Task: estimate the r2SCAN meta-GGA result for the La-Pt-In compound La₅Pt₂In₄ [Pbam, no. 55].
Answer: 5s orbital population per In atom (occupied states) 1.2, barycentre of the filled part of the In 5s band referenced to the Fermi energy -5.43 eV, 5p orbital population per In atom (occupied states) 2.0 and barycentre of the filled part of the In 5p band referenced to the Fermi energy -1.70 eV

Q: What does r²SCAN+U give for MoNaSi₂O₆ [C2/c, no. 15]?
A: The electron density-of-states effective mass is 4.5 m₀, the Nc at 300 K is 2.4e+20 cm⁻³, the ΔE to next CB (same spin) is 0.01 eV, the effective mass (holes) is 7.1 m₀, the effective hole mass for density of states calculations is 12 m₀ and the hole effective density of states (Nv) at 300 K is 1e+21 cm⁻³.

Q: What does r2SCAN meta-GGA give for CaMgSn₂O₆ (calcium magnesium tin oxide) [P4/mmm, no. 123]?
A: The formation energy from the elements is -1.99 eV per atom.

Task: estimate the r2SCAN meta-GGA result for Sc₂WB₆ (scandium tungsten boride) [P6/mmm, no. 191].
Answer: bare plasma frequency ωpl 3.74 eV, root-mean-square Fermi velocity 6.89 ×10⁵ m/s, ρ·λ 24.8 ×10⁻¹⁶ Ω m², lowest Drude plasma frequency 3.59 eV, maximum plasma energy ħω_p 3.81 eV and ρ0λ along the best axis 24.2 ×10⁻¹⁶ Ω m²

Task: estimate the revPBE result for Ba₄Ru₃O₁₀ (barium ruthenium oxide) [Cmce, no. 64].
Answer: formation energy from the elements -1.77 eV per atom

Task: estimate the r²SCAN+rVV10 result for NaLiTe (sodium lithium telluride) [Pnma, no. 62].
Answer: hole effective mass along the a axis 0.40 m₀, mh* (∥ c) 1.4 m₀ and b-axis hole effective mass 3.2 m₀

Task: estimate the r2SCAN meta-GGA result for Sc₂NI [P6₃/mmc, no. 194].
Answer: modulus of rigidity 64 GPa and Young's modulus 155 GPa

Task: estimate the r²SCAN with HSE06 band edges result for a substitutional Li impurity at the Mg site in MgZnS₂ (magnesium zinc sulfide) [P4̄m2, no. 115].
Answer: (0/-1) thermodynamic transition level above the valence band edge 0.89 eV and (0/-1) thermodynamic transition level below the conduction band edge 2.92 eV

Task: estimate the r²SCAN+rVV10 result for GaCuI₂Br₂ [C2, no. 5].
Answer: ⟨q_Bader⟩(Cu) 0.46 e, ⟨q_Bader⟩(Ga) 1.20 e, ⟨q_Bader⟩(I) -0.33 e and ⟨q_Bader⟩(Br) -0.50 e

Q: What does HSEsol give for MgZnO₂ (magnesium zinc oxide) [C2/m, no. 12] (P = 2.5 GPa)?
A: The calculated E_gap is 4.03 eV.
As measured, MgZnO2 (alloy, P63mc) has a band gap of 4.5 eV (film).

Q: What does HSE06 with spin–orbit coupling give for electrons in BaSr2ZrO5 [Immm]?
A: The 300 K Seebeck coefficient when doped to 1e+18 carriers per cubic centimeter is -528 uV/K, the 300 K Seebeck coefficient when doped to 1e+19 carriers per cubic centimeter is -332 uV/K, the 300 K Seebeck coefficient when doped to 1e+20 carriers per cubic centimeter is -157 uV/K and the 300 K Seebeck coefficient when doped to 1e+21 carriers per cubic centimeter is -48 uV/K.

Q: What does r2SCAN meta-GGA give for La2B5 [C2/c]?
A: The bulk modulus B0 is 104 GPa.

Task: estimate the r²SCAN+rVV10 result for C₁₈H₁₂N₄ [P1̄, no. 2].
Answer: E above hull 289 meV per atom, E_coh per atom 5.35 eV per atom and ρ 1.33 g/cc

Task: estimate the TM result for Sb₂SeS₃ [Cm, no. 8] (remark: doubtful: it includes the strain energy of another functional's geometry).
Answer: ΔH_mix relative to SbSe₂ (C2/m) and SbS₂ (C2/m) -0.799 meV per atom

Task: estimate the PET-MAD-S 1.6+D3(BJ) (machine-learned potential) result for Ga2AlN3 [P3m1] (+3% uniaxial strain along [0001], other dimensions held).
Answer: strain-induced change in total energy 12.63 meV per atom and uniaxial stress (tension positive) 12.12 GPa

Q: What does r²SCAN+rVV10 shifted to the HSE06 gap give for Ba₃NpS₆ (barium neptunium sulfide) [R3̄c, no. 167]?
A: The calculated offset of the absorption onset above the band gap is 0.04 eV, the energy at which direct absorption first reaches 10 per micrometre is 1.89 eV, the direct absorption coefficient at 589 nm is 19 per μm and the maximum theoretical PV efficiency for a 0.5-micrometer-thick absorber (direct absorption only) is 29.7 %.